{"compound": "Ge₃Si₁₁", "space_group": "R3m", "system": "+2.4% [11̄00] uniaxial strain", "method": "r2SCAN", "remark": "without LO-TO splitting", "highest Γ-point phonon frequency [cm-1]": 500}
{"compound": "KBiO2", "space_group": "C2/c", "system": "(11-1) surface, ending in K over O, from the bulk band edges", "method": "HSE06", "surface electron affinity (EA) [eV]": 1.30}
{"compound": "ordered YSi₀.₇₅Ge₀.₂₅", "space_group": "Cm", "method": "WC", "remark": "doubtful: it includes the strain energy of another functional's geometry", "E_f [eV atom⁻¹]": -0.95}
{"compound": "C5H9Cl4FeN2", "space_group": "P21", "method": "r2SCAN+rVV10 shifted to the HSE06 gap", "n(0)": 1.71, "ε∞": 2.93, "n(589 nm)": 1.76, "zero-frequency electronic birefringence Δn(0)": 0.041, "birefringence (λ = 589 nm)": 0.042, "Abbe number": 20}
{"compound": "ScMnGe", "space_group": "Pnma", "method": "SevenNet-l3i5 (machine-learned potential)", "remark": "not the ground state", "mean atomic volume [Å3/atom]": 16.7}
{"compound": "BaCoGe", "space_group": "P4/nmm", "method": "r2SCAN+rVV10", "E_f [eV atom⁻¹]": -0.36}
{"compound": "La2InBi5", "space_group": "Cmmm", "method": "r2SCAN+rVV10", "avg. Bader charge (La) [e]": 1.44, "avg. Bader charge (In) [e]": -0.07, "avg. Bader charge (Bi) [e]": -0.56}
{"compound": "Cu₂LiSi", "space_group": "Fm3̄m", "method": "r2SCAN", "shear modulus μ [GPa]": 63.1, "E-modulus [GPa]": 161, "Poisson ratio": 0.27, "ρ [g/cm³]": 5.81, "bulk modulus [GPa]": 117, "A^U": 2.5}
{"compound": "Rh2ZnIn", "space_group": "P4/mmm", "system": "+1% biaxial strain in the (110) plane", "method": "mBEEF", "mean atomic volume [Å3/atom]": 15.0}
{"compound": "GeNiSiZr₂", "space_group": "C2/m", "method": "r2SCAN", "zz component of the Ni electric-field-gradient tensor in its principal axis system [×10²¹ V/m²]": 1.70, "Ni quadrupolar asymmetry parameter ηQ": 0.94, "magnitude of the Ni quadrupole coupling constant [MHz]": 6.65, "highest-frequency Ni NQR line [MHz]": 3.79, "zz component of the Ge electric-field-gradient tensor in its principal axis system [×10²¹ V/m²]": 10.4, "Ge quadrupolar asymmetry parameter ηQ": 0.26}
{"compound": "Cl₇Cs₃P", "space_group": "P4/mbm", "method": "r2SCAN+rVV10", "mean Bader atomic volume of cesium [Å3]": 37.8, "mean Bader atomic volume of phosphorus [Å3]": 9.7, "mean Bader atomic volume of chlorine [Å3]": 31.1}
{"compound": "ZnS₀.₄₃₇₅Te₀.₅₆₂₅/ZnSe heterostructure (substrate: GaAs(001))", "method": "HSE06 + spin-orbit coupling", "barrier height for electrons going from the first layer to the second layer [eV]": -0.325, "barrier height for holes going from the first layer to the second layer [eV]": 0.661, "calculated band gap Eg of the first layer [eV]": 1.98, "calculated band gap Eg of the second layer [eV]": 2.32}
{"compound": "Ba₃Co₁₀O₁₇", "space_group": "R3̄m", "method": "r2SCAN+U", "mean atomic volume [Å3/atom]": 11.1, "expt.": "volume 11.20 Å³/atom (296 K, diffraction)"}
{"compound": "GeH₄", "space_group": "P2₁2₁2₁", "method": "r2SCAN+rVV10", "hole eff. mass (c direction) [m₀]": 2.0, "hole mass along the b-axis [m₀]": 5.1, "effective hole mass parallel to a [m₀]": 7.0}
{"compound": "marcasite-type P₂Ru", "method": "revTPSS", "mean atomic volume [Å3/atom]": 14.3, "expt.": "volume 14.42 Å³/atom (diffraction)"}
{"compound": "zinc-blende AsGa", "space_group": "F4̄3m", "system": "C_As–Ga_As pair", "method": "r2SCAN", "association energy for C_As⁻¹ + Ga_As⁺¹ -> (C_As-Ga_As)⁰ (energy released on pairing) [eV]": 0.32, "association energy for C_As⁻¹ + Ga_As⁰ -> (C_As-Ga_As)⁻¹ (energy released on pairing) [eV]": 0.14, "association energy for C_As⁻¹ + Ga_As⁻¹ -> (C_As-Ga_As)⁻² (energy released on pairing) [eV]": -0.11, "association energy for C_As⁻¹ + Ga_As⁻² -> (C_As-Ga_As)⁻³ (energy released on pairing) [eV]": -0.46}
{"compound": "Ac3PtO6", "space_group": "P2/m", "method": "r2SCAN", "total magnetic moment per atom [μ_B/atom]": 0.00}
{"compound": "F₈Na₃Pu₂", "space_group": "Cmmm", "method": "r2SCAN+U", "plutonium 6d occupation number per atom": 0.8, "EF-referenced center of mass of the occupied Pu 6d partial DOS [eV]": -8.22, "plutonium 5f occupation number per atom": 5.6, "EF-referenced center of mass of the occupied Pu 5f partial DOS [eV]": -1.44, "fluorine 2p occupation number per atom": 5.6, "EF-referenced center of mass of the occupied F 2p partial DOS [eV]": -7.61}
{"compound": "Hf4GaAl", "space_group": "P4/mcc", "method": "r2SCAN", "reflectivity (450 nm) [%]": 48, "reflectivity (550 nm) [%]": 43, "reflectivity (633 nm) [%]": 44, "reflectivity (650 nm) [%]": 45}
{"compound": "IRhTe", "space_group": "C2/m", "method": "r2SCAN+rVV10", "electron effective mass parallel to the layers [m₀]": 0.35, "conduction-band density-of-states effective mass [m₀]": 1.1, "effective density of states in the conduction band at 300 K [cm⁻³]": 2.8e+19, "energy of the next conduction band above the lowest one [eV]": 0.26, "hole effective mass [m₀]": 1.3, "hole mass mh along the layers [m₀]": 1.2}
{"compound": "Fe2Ir2Co2GaSi", "space_group": "P-4m2", "method": "MS-B86bl", "DOS within ~0.2 eV of EF [states/eV per atom]": 0.437, "spin polarization near the Fermi level [%]": -35.25, "largest on-site spin moment [μB]": 2.984}
{"compound": "TcZn₃Zr₄", "space_group": "P4/mmm", "method": "r2SCAN", "real relative permittivity (n² − k²) at 633 nm": 9.1, "imaginary part of the dielectric constant at a wavelength of 633 nm": 26}
{"compound": "calcite-type BInO₃", "space_group": "R3̄c", "system": "Hᵢ", "method": "HSE06", "ε(+1/-1) − Ev [eV]": 4.10, "Ec − ε(+1/-1) [eV]": 0.60}
{"compound": "NiSr", "space_group": "P6₃/mmc", "method": "HSE03", "mean atomic volume [Å3/atom]": 25.2}